Values from experiment

AgAlSe2 (chalcopyrite, I-42d, Z = 4) | measured | conventional cell volume 381.3 Å³
C8H8AgN3O3 (P-1, Z = 2, 293 K, diffraction) | measured | conventional cell volume 468.3 Å³
InSb (F-43m, 8 atoms per cell, 300 K) | measured | conventional cell volume 271.8 Å³
Ba2LiCu3O6 (Fmmm, Z = 8, diffraction) | measured | conventional cell volume 1352 Å³